First-principles data

formula & symmetry & case & theory & cell volume per atom [Å³ per atom] & measured \\
\hline
Ba$_2$LaNb$_4$O$_{15}$Ru & P4/mbm, tetragonal & - & DFT-r2SCAN & 14 & - \\
Ag$_2$AuMg$_3$Pd$_6$ & C2/m, monoclinic & biaxial ε$_∥$ = -0.8%, (001) plane & SevenNet-l3i5 (machine-learned potential) & 16 & - \\
AgTa$_3$ & P4/mmm, tetragonal & - & DFT-r2SCAN & 18 & - \\
ScAlCO & P63mc & - & SCAN & 12 & ScAlCO (R-3m): volume = 11.55 Å³/atom (293 K, diffraction) \\
rock-salt strontium sulphide & Fm$\bar{3}$m, cubic & - & HSE06+D3 & 26 & volume = 27.14 Å³/atom (diffraction) \\
AsRuSe & P2$_1$, monoclinic & - & r2SCAN+rVV10 & 18 & - \\
Ge$_{0.255}$Si$_{0.745}$ & Fd$\bar{3}$m, cubic & random substitutional alloy & DFT-r2SCAN & 21 & - \\
Ba$_2$IrO$_6$Rb$_2$ & C2/m, monoclinic & - & DFT-r2SCAN & 21 & - \\